DFT results

With DFT-PBEsol, we obtain for HfSiO4 (space group I41/amd, no. 141) a lowest optical phonon at the zone centre (negative if imaginary) of 135.5 cm⁻¹, a mean lattice thermal conductivity at 300 K of 19.42 W/(m K), a lattice thermal conductivity across the c axis at 300 K of 18.70 W/(m K), a lattice thermal conductivity along the c axis at 300 K of 20.85 W/(m K) and a mean lattice thermal conductivity at 300 K with a single isotope of each element of 19.54 W/(m K). Experiment gives HfSiO4 (I41/amd) a thermal conductivity of 11 W/(m K) (polycrystal, 295 K).

With r2SCAN+rVV10, we obtain for La5Ge2Bi2 (space group Cmce, no. 64) a plasma frequency of 1.53 eV, a rms Fermi velocity of 1.93 ×10⁵ m/s, a resistivity times mean free path of 43.8 ×10⁻¹⁶ Ω m², a lowest plasma frequency of 1.37 eV, a highest plasma frequency of 1.68 eV and a resistivity times mean free path along best axis of 37.7 ×10⁻¹⁶ Ω m².

With r2SCAN with HSE06 band edges, we obtain for F_O in ZnGa3ON3 (space group P1, no. 1) (Wyckoff position 1a at (0.48, 0.48, 0.7), chemical potentials set by the host's decomposition phases) a formation energy with Fermi level at valence band top (charge +1) of -0.92 eV and a formation energy with Fermi level at valence band top (charge 0) of 1.67 eV.

Calculations on a (001) film of La3Pt2Cu4 (film thickness ca. 8 Å, Miller–Bravais indices {10-11} in the hexagonal parent, Ni substitution at the outermost Cu positions) with DFT (r2SCAN) yield a computed band gap of 0.00 eV.

Calculations on MgVIr2 (space group P4/mmm, no. 123) with DFT (r2SCAN) yield a mean field temperature of 290 K and a Curie Weiss temperature of 289 K.

Calculations on HgZnSeS (space group Cc) (+2.4% uniaxial strain along [010], other dimensions held) with DFT-PBEsol yield an energy relative to the unstrained cell of 4.144 meV/atom and a uniaxial stress, positive in tension of 2.311 GPa.

With GW (G0W0 from r2SCAN), we obtain for tetradymite (Bi2Te2S) (space group R-3m, no. 166) a computed least direct gap of 0.85 eV, a quasiparticle weight at valence top of 0.76 and a quasiparticle weight at conduction bottom of 0.78. Experiment gives it a band gap of 0.22 eV (polycrystal, from the Seebeck coefficient against temperature).

Calculations on wurtzite-derived ZnTiN2 with DFT (r2SCAN) yield a computed least direct gap of 3.06 eV.